Sc5Si6 (Cmmm); r2SCAN meta-GGA; modulus of elasticity in shear 70 GPa; modulus of elasticity 172 GPa
RhPd3As8 (No. 148); r2SCAN meta-GGA; modulus of elasticity in shear 53.5 GPa; modulus of elasticity 141 GPa; Poisson ratio (ν) 0.32; mass per unit volume 7.83 g cm⁻³; bulk modulus (K) 128 GPa; universal anisotropy index A^U 0.60
Cu3Ge (P63/mmc); r2SCAN meta-GGA; modulus of elasticity in shear 49.2 GPa; modulus of elasticity 133 GPa; Poisson ratio (ν) 0.35; mass per unit volume 8.83 g cm⁻³; bulk modulus (K) 145 GPa; universal anisotropy index A^U 0.00
MgHg7Te8 (No. 216); r2SCAN+rVV10; modulus of elasticity in shear 13 GPa; modulus of elasticity 36 GPa
Ta2Cr2C3 (No. 12); r2SCAN meta-GGA; modulus of elasticity in shear 156 GPa; modulus of elasticity 380 GPa; Poisson ratio (ν) 0.21; mass per unit volume 10.8 g cm⁻³; bulk modulus (K) 218 GPa; universal anisotropy index A^U 0.38
rock-salt LaN; r2SCAN meta-GGA; modulus of elasticity in shear 71.9 GPa; modulus of elasticity 183 GPa; Poisson ratio (ν) 0.27; mass per unit volume 6.80 g cm⁻³; bulk modulus (K) 132 GPa; universal anisotropy index A^U 0.01 [lab value: density 6.9 g/cm³ (cubic, theoretical), bulk modulus 135.5 GPa (powder, high-pressure XRD)]
Zr2Co3Zn (No. 166); r2SCAN meta-GGA; modulus of elasticity in shear 62.9 GPa; modulus of elasticity 164 GPa; Poisson ratio (ν) 0.30; mass per unit volume 7.98 g cm⁻³; bulk modulus (K) 133 GPa; universal anisotropy index A^U 0.49
Mg5Ga6O14 (No. 2); r2SCAN meta-GGA; modulus of elasticity in shear 104 GPa; modulus of elasticity 261 GPa
La3Sc2S7 (No. 8); r2SCAN meta-GGA; modulus of elasticity in shear 36.6 GPa; modulus of elasticity 94.9 GPa; Poisson ratio (ν) 0.30; mass per unit volume 4.32 g cm⁻³; bulk modulus (K) 76.9 GPa; universal anisotropy index A^U 0.57
chalcopyrite NaPN2 (No. 122); r2SCAN meta-GGA; modulus of elasticity in shear 92.7 GPa; modulus of elasticity 229 GPa; Poisson ratio (ν) 0.23; mass per unit volume 3.17 g cm⁻³; bulk modulus (K) 141 GPa; universal anisotropy index A^U 0.99
Sc5Ir4Zn (No. 123); r2SCAN meta-GGA; modulus of elasticity in shear 78.6 GPa; modulus of elasticity 200 GPa; Poisson ratio (ν) 0.27; mass per unit volume 10.4 g cm⁻³; bulk modulus (K) 148 GPa; universal anisotropy index A^U 0.09
SrSbS3 (No. 62); r2SCAN meta-GGA; modulus of elasticity in shear 30.0 GPa; modulus of elasticity 76.7 GPa; Poisson ratio (ν) 0.28; mass per unit volume 4.35 g cm⁻³; bulk modulus (K) 58.1 GPa; universal anisotropy index A^U 0.27
LaNiCu (No. 62); r2SCAN meta-GGA; modulus of elasticity in shear 22 GPa; modulus of elasticity 60 GPa
TiCoPtAl (F-43m); r2SCAN meta-GGA; modulus of elasticity in shear 90.3 GPa; modulus of elasticity 234 GPa; Poisson ratio (ν) 0.29; mass per unit volume 9.78 g cm⁻³; bulk modulus (K) 189 GPa; universal anisotropy index A^U 0.99
BiS (No. 164); r2SCAN+rVV10; modulus of elasticity in shear 18.2 GPa; modulus of elasticity 46.7 GPa; Poisson ratio (ν) 0.28; mass per unit volume 7.25 g cm⁻³; bulk modulus (K) 30.0 GPa; universal anisotropy index A^U 2.3 [lab value: BiS (phase not stated): density 7.7 g/cm³]
Ca2Rh2In (No. 15); r2SCAN meta-GGA; modulus of elasticity in shear 28.2 GPa; modulus of elasticity 74.7 GPa; Poisson ratio (ν) 0.32; mass per unit volume 5.99 g cm⁻³; bulk modulus (K) 68.2 GPa; universal anisotropy index A^U 0.58